Computed values

Y2AlGe2 (space group Immm) | LDA | net moment: 0.0 μB/atom
Y5Al2Sb (space group Cmcm) | r²SCAN | spin polarisation of the current, negative for the minority spin: 0.0 % | lowest plasma frequency of any direction: 1.05 eV | highest plasma frequency of any direction: 1.50 eV | resistivity times mean free path: 54.4 10⁻¹⁶ Ω m² | resistivity times mean free path, along the best axis: 40.7 10⁻¹⁶ Ω m² | resistivity times mean free path, along the worst axis: 73.6 10⁻¹⁶ Ω m²
BaPb3F12 (space group Cm) | G0W0 from r2SCAN (with r2SCAN's spin-orbit coupling added) | calculated least direct gap by G0W0 with spin-orbit coupling: 5.07 eV | calculated excess of the least direct gap over the band gap by G0W0 with spin-orbit coupling: 0.05 eV
CsCl-type LiHg (space group Pm-3m) | isotropic Eliashberg theory in PBEsol | superconducting temperature by isotropic Eliashberg theory: 0.9 K
PdAs3 (space group Im-3) | PBEsol | volume: 20 Å³/atom
Li3VO4 (space group P-43m) | r²SCAN | density: 2.70 g/cm³ | cohesive energy: 5.12 eV/atom
Co4HfZrSi4 (space group Cmmm) | LDA | density of states within about 0.4 eV of the Fermi level: 0.537 states/eV per atom | energy of mixing from Co2HfSi2 and Co2ZrSi2 in the I4/mmm structure: 0.250 meV/atom
Ti5N4H (space group I4/m) | PBEsol | net moment: 0.0 μB/atom
rutile-type RhO2, double counting: following, kelvin: 600 | PBEsol+DMFT at 600 K | magnetic ions' share of the states at the poorer edge of the gap by DMFT, taken as 0 if there is no gap or a wide band sets it: 0.0 %
KLaO2 (space group R-3m) | LDA | shear modulus (Hill average): 41.14 GPa | Young's modulus (Hill average): 105.1 GPa | elastic constant C11: 177.9 GPa | elastic constant C12: 65.76 GPa | elastic constant C13: 39.95 GPa
Cs2AuSbCl6 (space group Fm-3m), same cell size and shape as Cs2AgSbCl6 | SCAN | calculated band gap: 0.2 eV
BaLaTi2O5 (space group P4/mmm) | r²SCAN | density: 6.17 g/cm³ | energy above competing phases: 7 meV/atom | cohesive energy: 6.54 eV/atom | states at Fermi level: 0.36 per eV per atom
α-Ti (space group P63/mmc), -2.4% biaxial strain in the (0001) plane, other dimensions held | r²SCAN (remark: without LO-TO splitting) | top optical phonon: 198 cm-1
cubic Li3Sb, at a pressure of 3 GPa | PBEsol | volume: 16 Å³/atom; vs experiment: Li3Sb (Fm-3m) at ambient pressure: volume = 17.64 Å³/atom (diffraction)
CaMoF6 (space group Fm-3m) | r2SCAN+U | volume: 19 Å³/atom
NaTaO2 (space group R3m), temperature: 300 | r²SCAN | share of the heat-carrying phonons' scattering that is by four-phonon collisions at 300 K by the Boltzmann equation in r2SCAN: 6 % | free path beyond which half of the heat is carried at 300 K by the Boltzmann equation in r2SCAN: 64.7 nm